Formula & Symmetry & Case & Functional & Remark & Volume [Å³ per atom] & lab value \\
\hline
K2CoCuH6 & I4/mmm & - & DFT-r2SCAN & - & 11.0 & - \\
VMn$_{2}$B$_{4}$ (vanadium manganese boride) & No. 71 & - & DFT-r2SCAN & - & 8.1 & - \\
Lu$_{3}$RhO$_{6}$ (lutetium rhodium oxide) & No. 14 & - & r2SCAN+rVV10 & - & 11.9 & - \\
CuAu-ordered GaAlN2 & P-4m2 & - & DFT-PBEsol & - & 10.9 & - \\
Mn$_{2}$O$_{3}$ (manganese oxide) & No. 15 & - & r2SCAN+rVV10 & - & 10.1 & Mn2O3 (Ia-3): volume = 10.43 Å³/atom (diffraction) \\
YNi2B2C & I4/mmm & -3% biaxial strain in the (001) plane & MACE-MPA-0 (machine-learned potential) & - & 10.5 & - \\
BaRhH8 & Fm-3m & - & DFT-r2SCAN & - & 8.9 & - \\
SnSi$_{5}$ (tin silicide) & No. 119 & - & GFN1-xTB (tight binding) & doubtful: it relaxed to a cell whose proportions differ from the given one's by over 8% & 17.5 & - \\
BaPd2Si2 & I4/mmm & - & DFT-PBE & - & 21.7 & - \\
KMnAlO$_{4}$ (potassium manganese aluminum oxide) & No. 10 & - & r2SCAN+U & - & 12.6 & - \\
RbCuZnI6 & P2 & - & r2SCAN+rVV10 & - & 40.2 & - \\
dhcp Ag & - & initial symmetry P63/mmc & EAM (force field) & - & 17.1 & volume = 18.04 Å³/atom (diffraction) \\
D022 VAl$_{3}$ & - & - & DFT-PBE & - & 14.8 & - \\
Lu3Ni2Pb4 & P-6 & - & DFT-r2SCAN & - & 22.7 & - \\
zinc-blende GaP & F-43m & at 2 GPa & DFT-r2SCAN & - & 20.1 & GaP (F-43m) at ambient pressure: volume = 20.24 Å³/atom (diffraction) \\
Cl2 Hf1 O1 Zr1 & No. 156 & - & r2SCAN+rVV10 & - & 17.8 & - \\
rock-salt ZrC & No. 225 & biaxially strained by +2.25% in the (001) plane & DFT-PBEsol & - & 13.2 & unstrained ZrC (Fm-3m): volume = 12.98 Å³/atom (298 K, diffraction) \\
Sc$_{3}$GaS$_{6}$ (scandium gallium sulfide) & No. 36 & - & DFT-PBEsol & - & 19.2 & - \\
VO (vanadium oxide) & No. 221 & - & r2SCAN+U+rVV10 & - & 10.5 & VO (Fm-3m): volume = 8.74 Å³/atom (diffraction) \\
LuF3 & Pnma & - & r2SCAN+rVV10 & - & 11.3 & - \\
Al1 B1 Sb2 & No. 160 & - & PET-OMAD-S (machine-learned potential) & - & 23.1 & - \\
Cr1 F8 Sb1 & No. 15 & - & r2SCAN+U & - & 17.2 & - \\
DyMg5CuAg3 & R3m & - & DFT-r2SCAN & - & 19.3 & - \\
Cl1 K3 O1 & No. 63 & - & DFT-r2SCAN & - & 26.3 & - \\
Al1 As1 Ga2 P2 & No. 156 & - & GFN1-xTB (tight binding) & - & 22.3 & - \\
monoclinic WCdPb$_{2}$O$_{6}$ & Cm, no. 8 & - & r2SCAN+rVV10 & - & 14.9 & - \\
YbCu$_{2}$ intermetallic & No. 194 & - & DFT-r2SCAN & - & 16.2 & YbCu2 (Imma): volume = 18.22 Å³/atom (diffraction) \\
AlHf$_{2}$N$_{3}$ (aluminum hafnium nitride) & No. 160 & - & r2SCAN+rVV10 & - & 11.4 & - \\
NaLiNb$_{2}$O$_{6}$ (sodium lithium niobium oxide) & No. 146 & - & DFT-r2SCAN & - & 11.4 & - \\
ZrW$_{2}$ intermetallic & No. 227 & biaxially strained by -0.5% in the (110) plane & DFT-PBEsol & - & 18.0 & unstrained ZrW2 (Fd-3m): volume = 18.51 Å³/atom (diffraction) \\
ScInN$_{2}$ (scandium indium nitride) & No. 160 & [11$\bar{2}$0] axis strained uniaxially by +2.25% & PET-OMat-S (machine-learned potential) & - & 15.5 & - \\
Na3ScIr2O9 & C2/c & - & DFT-r2SCAN & - & 11.4 & - \\